DFT results

With LDA, we obtain for CaAu2AgZn2 (P-3m1, no. 164) a volume of 17.8 Å³/atom.

With r²SCAN+rVV10, we obtain for Rb2BeHfSe4 (Fddd, no. 70) a volume of 31.2 Å³/atom.

With rVV10, we obtain for SnTe (Cmcm, no. 63) (remark: doubtful: it relaxed to a cell whose proportions differ from the given one's by over 8%) a volume of 38.9 Å³/atom. Experimentally, SnTe (Fm-3m) has a volume of 31.11 Å³/atom (diffraction).

With HSE06, we obtain for Cd5ZnS4Te2 (Cm, no. 8) a volume of 27.5 Å³/atom.